Computed values

Measurements on unstrained Gd3RuO7 (Cmcm) find a volume of 13.11 Å³/atom (diffraction). At the PBEsol level, Gd3RuO7 [Cmcm] (-1.5% biaxial strain in the (010) plane) shows a volume of 12.6 Å³/atom.

According to r2SCAN, monoclinic CdCu2SiSe2S2 [C2, monoclinic] (remark: signs depend on the cell's orientation) has an ions' part of the Pockels coefficient (r32) of 0.83 pm/V, an ions' part of the Pockels coefficient (r43) of 0.57 pm/V, an ions' part of the Pockels coefficient (r12) of -0.66 pm/V, an ions' part of the Pockels coefficient (r63) of 0.59 pm/V, an ions' part of the Pockels coefficient (r52) of 0.54 pm/V and an ions' part of the Pockels coefficient (r61) of -0.44 pm/V.

At the r2SCAN shifted to the HSE06 gap level, monoclinic TaLaSr2O6 [C2/m, monoclinic] shows a refractive index at long wavelengths of 1.97, an electronic permittivity of 3.88, a refractive index at 589 nm of 2.01, a birefringence at long wavelengths of 0.025, a birefringence at 589 nm of 0.027 and a Abbe number of 36.

At the HSE06+D3 level, a nanosheet of triclinic ScPS4 (scandium thiophosphate) [P-1, triclinic] (thickness 1 layer) shows a mean electron mass of 1.03 m_e.

At the r2SCAN shifted to the HSE06 gap level, triclinic Ga2MnTeS3 [P1, triclinic] shows a refractive index at 589 nm (at 23° from c) of 2.59, a refractive index at 589 nm (at 33° from a) of 2.60 and a refractive index at 589 nm (at 47° from b) of 2.65.

According to r2SCAN shifted to the HSE06 gap, orthorhombic NH4ZrSnF7 [Pmna, orthorhombic] has a refractive index at 589 nm (along a) of 1.64, a refractive index at 589 nm (along b) of 1.64 and a refractive index at 589 nm (along c) of 1.66.

According to PBE, LiCa3OsO6 [R-3c] (remark: in its own antiferromagnetic order) has a net moment of 0.00 μB/atom.

At the r2SCAN level, tetragonal Au3K5Rb2O2 [I4/mmm, tetragonal] shows an electrons per atom (filled shells, Rb 4p) of 6.0, a band centre from the valence band top (filled shells, Rb 4p) of -11.68 eV, an electrons per atom (filled shells, K 3p) of 6.0, a band centre from the valence band top (filled shells, K 3p) of -13.78 eV, an electrons per atom (filled shells, Au 5d) of 10 and a band centre from the valence band top (filled shells, Au 5d) of -3.25 eV.

At the r2SCAN level, tetragonal OsLaGe3 [I4mm, tetragonal] shows a permittivity at 633 nm (ε1) of 5.9 and a permittivity at 633 nm (ε2) of 30.

At the r2SCAN+rVV10 with HSE06 band edges level, the point defect Ni_Cd in tetragonal BeCd3Te4 [I-42m, tetragonal] (Wyck. 2a, frac. coords. 0 0 0) shows a unpaired electrons (charge 0) of 2 and a unpaired electrons (charge -1) of 1.

According to r2SCAN, rhombohedral MgSiF6 (magnesium silicofluoride) [R-3, rhombohedral] has a bulk modulus of 32 GPa.

At the r2SCAN level, high-temperature tetragonal niobium oxide phosphate (+1.6% (100) biaxial strain) shows a lowest optical phonon at the zone centre (negative if imaginary) of 52.53 cm⁻¹.

At the r2SCAN level, monoclinic NaSbP2S6 [P21, monoclinic] (remark: without LO-TO splitting) shows a top optical phonon of 672 cm-1.

According to r2SCAN, a (0001)-oriented trigonal AlCo2Ge2 surface [P-3m1, trigonal] (14.1 Å thick film) has a calculated band gap of 0.00 eV.

According to r2SCAN+rVV10, a (100)-oriented tetragonal MgLiKSbP surface [P4/nmm, tetragonal] has a surface energy of 0.61 J/m2.

At the r2SCAN shifted to the HSE06 gap level, BaV12S16 [Cm] shows a refractive index at 589 nm (at 26° from c) of 3.62, a refractive index at 589 nm (at 25° from b) of 3.75 and a refractive index at 589 nm (nearly perpendicular to the bc plane) of 4.04.

At the r2SCAN+rVV10 level, a film of Fm-3m Ag(110) on Cc BiScO3(010) shows a shortest distance across of 2.21 Å.

According to r2SCAN+rVV10, tetragonal RuTl2Cl6 [I4/mmm, tetragonal] has a shear modulus of 11.3 GPa, a Young's modulus of 29.4 GPa, a Poisson ratio of 0.30, a density of 5.31 g/cm³, a hydrostatic bulk modulus of 24.9 GPa and a universal anisotropy index of 0.71.

According to r2SCAN+rVV10, Rb2Th2S5 [Cmce] (at 600 K) has a median speed (heat carriers along the best direction) of 1.8 km/s and a median lifetime (heat carriers along the best direction) of 5.9 ps.

At the PBEsol+DMFT at 600 K with a fixed double counting, paramagnetic level, cubic GaNbCo2 [Fm-3m, cubic] shows a paramagnet's gap by DMFT of 0.0 eV, a mass enhancement by DMFT of 2.06, an electronic heat capacity coefficient γ by DMFT, per formula unit of 28.7 mJ/(mol K²), a largest instantaneous local moment along one axis by DMFT of 1.69 μB and a paramagnet's largest lasting local moment along one axis by DMFT of 0.58 μB.

According to PET-OMat-S (machine-learned potential), monoclinic PbSn3Pd8 [Pm, monoclinic] (under uniaxial strain of -1% in the [100] direction) has an energy relative to the unstrained cell of 0.308 meV/atom and a uniaxial stress, positive in tension of -0.575 GPa.

At the r2SCAN+rVV10 level, tetragonal Sn3Sb2As [I4/mmm, tetragonal] shows a plasma frequency of 7.70 eV, a rms Fermi velocity of 13.0 ×10⁵ m/s, a resistivity times mean free path of 11.4 ×10⁻¹⁶ Ω m², a lowest plasma frequency of 7.62 eV, a highest plasma frequency of 7.86 eV and a resistivity times mean free path along best axis of 11.1 ×10⁻¹⁶ Ω m².

At the r2SCAN level, tetragonal WZr4C4 [I4/m, tetragonal] shows a bulk modulus of 211 GPa.

According to r2SCAN+SOC, CaMgY2 [P4mm] has a density of states within about 0.4 eV of the Fermi level of 1.285 states/eV per atom.

According to r2SCAN, TaMo5 [P2/m] (+2% uniaxial strain along [100]) has a lowest optical phonon at the zone centre (negative if imaginary) of 159.0 cm⁻¹.

According to PBEsol, μ-Mo6Fe7 (remark: doubtful) has an energy of formation of -0.06 eV/atom.

At the r2SCAN level, orthorhombic ZnMn2N [Cmcm, orthorhombic] shows a nearest neighbours (Mn–N) of 1.97 Å and a nearest neighbours (Mn–Zn) of 2.70 Å.

At the r2SCAN+rVV10 level, hexagonal K2Rb4SbAs [P-6m2, hexagonal] shows a hole mass (in the ab plane) of 2.8 m_e and a hole mass (along c) of 3.4 m_e.

According to r2SCAN, tetragonal Be2TeSe [I-42d, tetragonal] (temp. 600 K) has a frequency below which heat is carried (50%) of 69 cm-1 and a frequency below which heat is carried (90%) of 145 cm-1.

According to r2SCAN, Ta5Ge [Cmmm] has an interband ε2 (3 eV) of 16 and an interband ε2 (5 eV) of 16.

When Mo0.25W0.75S2 (alloy, P63/mmc) is measured, the band gap is 2.27 eV (1 layer, 300 K, scanning tunnelling spectroscopy). According to TASK, hexagonal W3MoS8 [P-6m2, hexagonal] has a calculated band gap of 1.54 eV.

At the r2SCAN level, orthorhombic Ni3CoP2 [Ibam, orthorhombic] shows an electrons per atom (filled shells, Co 3d) of 8.0, a band centre from the Fermi level (filled shells, Co 3d) of -2.69 eV, an electrons per atom (filled shells, Ni 3d) of 8.8, a band centre from the Fermi level (filled shells, Ni 3d) of -2.61 eV, an electrons per atom (filled shells, P 3p) of 3.8 and a band centre from the Fermi level (filled shells, P 3p) of -5.97 eV.